Task: give the experimental result for SnNbS2 (hexagonal, Sn-intercalated NbS2, P63/mmc, 8 atoms per cell).
Answer: unit cell volume 166 Å³

Task: give the experimental result for Bi (A7, R-3m, 6 atoms per cell, hexagonal axes).
Answer: unit cell volume 211 Å³

Task: give the experimental result for NaAgH4C5O7 (Pbcm, 72 atoms per cell, 293 K, diffraction).
Answer: unit cell volume 802 Å³

Q: What unit cell volume has been measured for CaCu3Ti4O12 (Im-3, Z = 2, calculated from (220) peak only, X-ray powder diffraction)?
A: 400 Å³.